Calculated properties

Crystal, Space group, Case, Theory, Result
tetragonal Ni3PtSi2, P4mm, -, DFT-HSE06, calculated band gap in the presence of spin-orbit coupling 0.00 eV
rhombohedral SnReF6, R-3, on the lattice of PbReF6, DFT-r2SCAN, net magnetic moment μ 0.4 Bohr magnetons per atom
rhombohedral TaV3Se8, R-3m, -, r2SCAN+rVV10, magnitude of m_s(V) with SOC 1.44 μB; magnitude of m_s(Se) with SOC 0.11 μB; total spin moment (SOC included) 4.11 μB per formula unit
cubic Zn3Sb4O6F6, I-43m, -, "a hybrid's calculation of manganese's light (HSE06 ΔSCF on r2SCAN+U's structure, scaled to measurement)", E_em(Mn²⁺) 2.15 eV